Computed values

r2SCAN run on MgRhAs (P4/nmm) finished: position of the reflectivity dip = 530 nm, reflectivity at the dip = 31 %
r2SCAN run on Hf₃Pd₂Zn (#99) finished: minimum Pd–Zn interatomic distance = 2.67 Å, minimum Hf–Pd interatomic distance = 2.84 Å, minimum Hf–Zn interatomic distance = 2.84 Å
r2SCAN run on Sr-åkermanite (strontium magnesium disilicate) (#113) (remark: signs depend on the cell's orientation) finished: piezo coefficient d14 = 1.1 pC/N, piezo coefficient d36 = -2.6 pC/N
r2SCAN run on FeRuP (#129) finished: principal EFG component Vzz at the Fe site = 2.73 ×10²¹ V/m², (Vxx − Vyy)/Vzz at the Fe site = 0.00, principal EFG component Vzz at the Ru site = -1.57 ×10²¹ V/m², (Vxx − Vyy)/Vzz at the Ru site = 0.00, Ru quadrupolar coupling constant CQ (absolute value) = 17.5 MHz, highest pure quadrupole resonance frequency of ruthenium = 5.24 MHz
r2SCAN run on Gd₂HfO₅ (#62) finished: single-crystal elastic constant C44 = 88.9 GPa, single-crystal elastic constant C55 = 47.3 GPa, single-crystal elastic constant C66 = 61.4 GPa
LDA run on GaAl₃N₄ (#9), substitutional As impurity at the N site (site 4 of 4), 1 in 16 (remark: doubtful: it includes the strain energy of another functional's geometry) finished: energy of substitution = 5.67 eV
r²SCAN+rVV10 run on AgCuAs₂Se₄ (#42) finished: number of electrons in occupied 4d states per Ag atom = 9.8, centre of gravity of the occupied Ag 4d states with respect to the Fermi energy = -3.84 eV, number of electrons in occupied 3d states per Cu atom = 9.7, centre of gravity of the occupied Cu 3d states with respect to the Fermi energy = -2.28 eV, number of electrons in occupied 4s states per As atom = 1.9, centre of gravity of the occupied As 4s states with respect to the Fermi energy = -11.02 eV
r²SCAN+rVV10 run on Zn₃(TeO₃)₂Cl₂ (#12) finished: average Bader volume per Zn atom = 10.6 Å^3, average Bader volume per Te atom = 20.7 Å^3, average Bader volume per Cl atom = 31.8 Å^3, average Bader volume per O atom = 14.0 Å^3
r2SCAN run on LaIrB (#64) finished: CIELAB lightness L* = 72, a* = 0.00, colour coordinate b* = -2, colour coordinate C* (CIELAB) = 2
r2SCAN run on RbTlBa₂Cl₆ (#146) finished: K0 = 17 GPa
rVV10 run on Cr2GeC MAX phase (P63/mmc) finished: K0 = 176 GPa; vs experiment: bulk modulus 182 GPa (compression to 50 GPa)
r²SCAN + SOC run on DyBi₂O₄I (#123), n-type conduction finished: maximum S²σ/τ at room temperature = 2.3 ×10¹⁰ W/(m K² s), maximum S²σ/τ at 600 K = 5.9 ×10¹⁰ W/(m K² s), maximum S²σ/τ at 900 K = 9.6 ×10¹⁰ W/(m K² s)
rVV10 run on Ge₂Se₃ (#148) finished: volume per atom = 24.8 Å³/atom
r2SCAN run on TaCu₄Au (#216) finished: Pugh's ductility index (B/G) = 2.12, longitudinal sound velocity = 4.91 km s⁻¹, transverse sound velocity = 2.64 km s⁻¹, mean acoustic wave velocity = 2.95 km s⁻¹, Debye temperature = 372 K, κ_min = 1.0 W/mK
r²SCAN+D3(BJ)-ATM run on WMo₂ReSe₈ (#6), 2D form, 1 layer finished: energy of cleavage = 0.32 J/m^2
r2SCAN run on Ag2BiO3 (Pnn2) finished: single-crystal elastic constant C11 = 138 GPa, single-crystal elastic constant C12 = 106 GPa, single-crystal elastic constant C13 = 86.4 GPa, single-crystal elastic constant C22 = 180 GPa, single-crystal elastic constant C23 = 98.7 GPa, single-crystal elastic constant C33 = 116 GPa